Compound, Space group, System, Theory, Remark, Result
Na2PuSnTe4, "P2/m, no. 10", 119Sn Mössbauer spectrum, r²SCAN+rVV10, -, "δ_IS (Sn, rel. to CaSnO3 or SnO2) 2.92 mm/s; Sn quadrupole splitting -0.16 mm/s; V_zz(Sn) 1.90 ×10²¹ V/m²; asymmetry parameter of the electric field gradient at Sn 0.13"
RbPb, "I4_1/acd, no. 142", -, r²SCAN, -, formation energy per atom -0.37 eV/atom
CaO2, "Fm-3m, no. 225", -, SCAN, "doubtful: a missing or small moment may come from starting with too little spin, or none", "near-Fermi-level density of states (DOS, window half-width ≈ 0.2 eV) 2.001 states/eV per atom; average Fermi velocity 2.137 10⁵ m/s"
RhNbO4, "P2/c, no. 13", -, r²SCAN, -, energy above hull (E_hull) 32 meV atom⁻¹; E_coh per atom 5.92 eV/atom; D_calc 6.53 g/cc
MgMn5Cl12, "C2/m, no. 12", -, HSE06, -, maximum absolute site-projected moment within Mn spheres 4.51 μB
BaPt2P, "I4_1/amd, no. 141", -, r²SCAN+rVV10, "metallic, and in good metals electrons carry most of the heat", "K/μ 4.16; compressional wave velocity 3.77 km/s; speed of sound (transverse waves) 1.61 km/s; Debye velocity 1.82 km/s; Debye temperature (Θ_D) 183 K; κ_ph,min 0.45 W m⁻¹ K⁻¹"
CdZn2SeTe2, "C222, no. 21", -, LDA, -, "near-Fermi-level density of states (DOS, window half-width ≈ 0.4 eV) 0.059 states/eV per atom"
CaGa2Ge2, "P-3m1, no. 164", -, r²SCAN, -, reflectivity for light of wavelength 450 nm 58 %; reflectivity for light of wavelength 550 nm 50 %; reflectivity for light of wavelength 633 nm 50 %; reflectivity for light of wavelength 650 nm 50 %
Na3LuBr6, R3, -, PET-MAD-S 1.6+D3(BJ) (machine-learned potential), -, lowest Γ-point phonon frequency excluding acoustic modes (imaginary reported as negative) 50.62 1/cm
AsTeSe3, "P2_1/m, no. 11", (010) slab, r²SCAN+rVV10, perhaps lowered by a distortion, surface energy σ 0.14 J m⁻²
Pb3Mg3S2Se4, "P-3m1, no. 164", -, HSE12s, -, computed band gap 0.86 eV
Sr2InTaO6, "P2_1/c, no. 14", Mg-on-In substitution, r²SCAN with HSE06 band edges, -, "ZPL energy for electron capture by the 0 charge state 4.89 eV; relaxation energy E_rel (electron capture, initial charge 0) 1.25 eV; average phonon energy ⟨ħω⟩ for electron trapping at a defect of charge 0 50 meV; S (Huang–Rhys, lower bound) for e⁻ capture at q = 0 25.0; classical CC-diagram barrier to nonradiative electron trapping by a defect of charge 0 2.65 eV; photoluminescence peak energy for radiative recombination of a conduction-band electron with the defect in charge state 0 3.64 eV"
NdNiB5O10, P21/c, -, r²SCAN+U, -, V_zz(Ni) -3.58 ×10²¹ V/m²; asymmetry parameter of the electric field gradient at Ni 0.90; magnitude of C_Q(Ni) 14.0 MHz; Ni NQR frequency ν_NQR (highest line) 7.91 MHz
amorphous 45GeO2·40TiO2·15SiO2, -, -, r²SCAN+rVV10, a learned potential made the glass, material density 3.556 g/cc; Young's modulus of elasticity 65.542 GPa; mean cation coordination number 4.490; average bond distance 1.789 Å; energy of formation ΔE_f -2.510 eV/atom
BeGeN2, "Pna2_1, no. 33", Li-on-Be substitution, r²SCAN with HSE06 band edges, further charges may be stable, (1−/0) charge transition level above the VBM 0.74 eV; (1−/0) charge transition level below the CBM 4.29 eV
PtS2, "R-3m, no. 166", -, HSE06 with spin–orbit coupling, -, intrinsic S at 900 K -522 uV/K
LiRaYS3, "Cmcm, no. 63", -, r²SCAN shifted to the HSE06 gap, -, zero-frequency electronic refractive index 2.23; electronic contribution to the dielectric constant 4.97; optical constant n at 589 nm 2.33; Δn(λ → ∞) 0.047; birefringence value (Δn) at λ = 589 nm 0.059; Abbe number 17
Ba3Y4O9, "R32, no. 155", p-type carriers, HSE06 with spin–orbit coupling, "The holes are so heavy that they may hop rather than move in bands, which the calculation assumes", "S (600 K, doping 1e+18 cm⁻³) 821 uV/K; S (600 K, doping 1e+19 cm⁻³) 623 uV/K; S (600 K, doping 1e+20 cm⁻³) 425 uV/K; S (600 K, doping 1e+21 cm⁻³) 233 uV/K"
Mg3TeO6, "R-3, no. 148", n-type conduction, r²SCAN with spin–orbit coupling, -, "S (900 K, doping 1e+18 cm⁻³) -535 uV/K; S (900 K, doping 1e+19 cm⁻³) -338 uV/K; S (900 K, doping 1e+20 cm⁻³) -157 uV/K"
Ca2Ag2STeF2, "P4mm, no. 99", -, HSE06, -, computed lowest direct bandgap 1.806 eV
Gd6O(CO3)6(OH)4, P3, -, "PBEsol ΔSCF, scaled to measurement", -, estimated energy of the first Ce³⁺ 4f–5d absorption band 3.64 eV
Au12AgIn3, "Amm2, no. 38", "neutral Au antisite on the In site (site 2 of 2), 32-atom cell, from the pure elements", GGA-PBEsol, -, defect formation energy 0.54 eV
In3AsS3, "Cm, no. 8", -1.5% biaxial strain in the (010) plane, MGGAC, -, computed band gap 1.42 eV
ScInTe2, P-3m1, 3 + 3 superlattice, optPBE-vdW, -, formation energy per atom -0.80 eV/atom